Simulation summary

When monoclinic Cl6Cs3Np [C2/m] is calculated with hybrid DFT (HSE06), the computed band-gap energy is 3.70 eV.

When monoclinic Ag2HgS3SeSn [Cm] (+2% uniaxial strain along [010], other dimensions held) is calculated with PBE0-1/3, the computed band-gap energy is 1.98 eV.

We ran HSE06+D3 on a two-dimensional crystal of tetragonal Se2Si [P-4m2] (1 layer) and found that its computed band-gap energy is 2.07 eV. Measurements on bulk Se2Si (phase not stated) find a band gap of 2.4 eV.

When orthorhombic F4RbV [Cmmm] is calculated with hybrid DFT (HSE06), the computed band-gap energy is 3.57 eV.

We ran r2SCAN+rVV10 on CsGe2Cl5 [I4/mcm] and found that its computed band-gap energy is 2.95 eV.

When the (100) surface of Sc4Ru3Co [I4/mmm] (4.4 Å film) is calculated with HSE03, the computed band-gap energy is 0.00 eV.

We ran hybrid DFT (HSE06) on rhombohedral NiO3Ti [R3c] and found that its computed band-gap energy is 4.05 eV.

When 1T-HfTe2 (+1.2% shear strain between [11-20] and [0001]) is calculated with HSE06+D3(BJ), the computed band-gap energy is 0.00 eV.

When NdTbO2(CN2) [P3m1] is calculated with hybrid DFT (HSE06) (remark: 4f levels left out), the computed band-gap energy is 5.06 eV.

We ran hybrid DFT (HSE06) on monoclinic C3Ge3Hf4Ti2 [C2/c] and found that its computed band-gap energy is 0.00 eV.

When tetragonal CaCoGe [P4/nmm] (at 6 GPa) is calculated with HISS, the computed band-gap energy is 0.00 eV.

When rhombohedral C16Ca4O48OsSr3Zn8 [R-3] is calculated with hybrid DFT (HSE06), the computed band-gap energy is 2.97 eV.

When Mg2SiO4 [Fd-3m] is calculated with hybrid DFT (HSE06), the computed band-gap energy is 6.99 eV. When Mg2SiO4 (forsterite, Pnma) is measured, the optical gap is 7.5 eV (single crystal, onset of absorption, possibly excitonic, band gap may be higher, optical transmission).

We ran r2SCAN+U+rVV10 on monoclinic Cl6Fe2Fr [C2] and found that its computed band-gap energy is 1.22 eV.

We ran r2SCAN+rVV10 on monoclinic BeCuGaS2Se [Cc] and found that its computed band-gap energy is 1.73 eV.

When triclinic CuFeO7P2 [P1] is calculated with hybrid DFT (HSE06), the computed band-gap energy is 0.72 eV.

We ran evGW0 on orthorhombic ordered GeSe0.5S0.5 [Pmc2_1] and found that its computed band-gap energy is 1.77 eV. In the lab, GeSe0.5S0.5 (alloy, Pnma) shows a band gap of 1.28 eV (optical absorption).

We ran hybrid DFT (HSE06) on monoclinic NbO6Sr2Ti [C2/m] and found that its computed band-gap energy is 0.00 eV.

When NdTmS3 [P21/m] is calculated with DFT (r2SCAN) (remark: 4f levels left out), the computed band-gap energy is 0.94 eV.

When triclinic C17H15BrN2O2 [P-1] is calculated with r2SCAN+rVV10, the computed band-gap energy is 2.98 eV.

We ran GW (G0W0 from r2SCAN) on B-Ta2O5 [C2/c] (+0.5% biaxial strain in the (001) plane) and found that its computed band-gap energy is 4.66 eV. In experiments on unstrained Ta2O5 (phase not stated), the band gap is 4.0 eV.

When CrTi6O12 [P-1] is calculated with hybrid DFT (HSE06), the computed band-gap energy is 1.28 eV.

When trigonal GeHgSe [P3m1] is calculated with hybrid DFT (HSE06), the computed band-gap energy is 0.33 eV.

When orthorhombic H3KO6Se2 [Pbcn] (on the r2SCAN+rVV10 structure) is calculated with r2SCAN with spin-orbit coupling, the computed band-gap energy is 5.04 eV. In experiments on H3KO6Se2 (Pbcn), the optical gap is 4.88 eV (single crystal, 293 K, optical absorption edge).

When orthorhombic Rh5Sc2Sn [Pbam] is calculated with DFT (r2SCAN), the computed band-gap energy is 0.00 eV.

When triclinic Ba4O26Ti11 [P1] is calculated with hybrid DFT (HSE06), the computed band-gap energy is 4.20 eV.

We ran DSH on rhombohedral HgO3Sr2 [R-3m] and found that its computed band-gap energy is 4.91 eV.

We ran DFT-PBEsol on monoclinic CoNi3Sn2Y4 [Cm] (-1.5% biaxial strain in the (010) plane) and found that its computed band-gap energy is 0.00 eV.

When orthorhombic AlNO4 [Pnma] is calculated with DFT (r2SCAN), the computed band-gap energy is 3.53 eV.

We ran GW (G0W0 from r2SCAN) on ZrGeO4 [P4/nbm] (+1% biaxial strain in the (001) plane) and found that its computed band-gap energy is 5.38 eV.

When Ag2FeSnSe4 [Pmn21] is calculated with hybrid DFT (HSE06), the computed band-gap energy is 0.95 eV.

We ran DFT (r2SCAN) on cubic CrMoV2 [F-43m] and found that its computed band-gap energy is 0.00 eV.